Simulation summary

| Crystal | Symmetry | Case | Method | Remark | Theoretical band gap [eV] | experimental value |
|---|---|---|---|---|---|---|
| PdGeRuO6 | P42nm | - | DFT-HSE06 | - | 1.8 | - |
| Li2TlMnCl8 | #2 | - | r2SCAN+U | - | 0.9 | - |
| Cd3SeS2 | Cmc21 | - | DFT-PBEsol | - | 0.9 | - |
| ZrTa3Al2C2 | P3m1 | (11-20) surface, 7.8 Å film | HISS | - | 0.0 | - |
| C11H12ClN3S2 | #2 | - | DFT-HSE06 | - | 3.3 | - |
| tin(II) carbonate | #62 | - | r2SCAN+rVV10 | - | 4.0 | - |
| Na6HF5 | #12 | - | DFT-HSE06 | - | 6.8 | - |
| CeRu2As2 | #139 | at the lattice parameters of CeRu2P2 | PBEsol+SOC | - | 0.0 | - |
| ordered Mg0.4Hg0.2Zn0.4Se | #160 | at the lattice parameters of Mg2HgZn2S5 | vdW-DF3-opt2 | - | 0.8 | - |
| chalcopyrite lithium indium telluride | - | - | an optimally tuned hybrid with spin-orbit coupling | - | 2.5 | band gap 1.5 eV (tetragonal, direct) |
| ordered Hf0.5Zr0.5Se0.5S2.5 | #6 | - | DFT-r2SCAN | - | 1.3 | - |
| LiYMo2O8 | P-1 | - | DFT-r2SCAN | - | 3.6 | - |
| NiAsO2 | #1 | moments aligned ferromagnetically | AM05 | - | 0.0 | - |
| Sc3HfAg4 | I4/mmm | I4/mmm order with 42% unlike pairs | AM05 | - | 0.0 | - |
| CoNi2Cu | P4/mmm | - | SCAN | - | 0.0 | - |
| Rb5GaCl6 | #12 | - | DFT-HSE06 | - | 5.2 | - |
| Hf8CN4 | #166 | - | DFT-r2SCAN | - | 0.0 | - |
| ThRu2P2 | #154 | - | DFT-HSE06 | - | 0.5 | - |
| Ca2MgCu2 | #71 | - | DFT-r2SCAN | - | 0.0 | - |
| TlCdCrBr6 | #149 | at the lattice parameters of TlCdCrCl6 | vdW-DF2 | - | 1.2 | - |
| MgHg2Te3 | #44 | - | LAK | - | 0.6 | - |
| Tl3CdNp2O9 | #164 | - | DFT-HSE06 | - | 1.7 | - |
| Ca3CuNi2N3 | #66 | - | DFT-r2SCAN | - | 0.3 | - |
| Pd2HfGe2 | #139 | at the lattice parameters of Co2HfGe2 | rVV10 | - | 0.0 | - |
| ordered Sn0.2Ge0.8Te | #8 | -1% [100] uniaxial strain | PBE0@PBE | doubtful | 0.9 | - |
| 2H-tungsten diselenide | - | geometry: r2SCAN-rVV10 | an optimally tuned hybrid with spin-orbit coupling | - | 1.3 | band gap 1.3 eV (2H, time-resolved ARPES) |
| tetradymite (Bi14Te13S8) | - | - | DFT-HSE06 | - | 0.8 | - |
| Mn2FeReO6 | #14 | - | r2SCAN+U | - | 0.1 | - |
| W2CrSe4Te2 | #156 | -2.4% [0001] uniaxial strain | DFT (LDA) | not the ground state; doubtful | 0.6 | - |
| AgScTe2O8 | #65 | - | DFT-HSE06 | - | 0.9 | - |
| RhPdCuAl | #216 | - | DFT-r2SCAN | - | 0.0 | - |
| Li2CrO2 | #71 | - | DFT-HSE06 | - | 3.4 | - |